Calculated properties

[HSE06 + spin-orbit coupling] Sb2SrZn2 (space group P-3m1): hole effective mass along the heaviest direction = 0.36 m₀, DOS effective mass m*_DOS (holes) = 0.23 m₀, N_V (300 K) = 2.8e+18 cm^-3 [measured: hole mass 0.56 m_e (powder, 300 K)]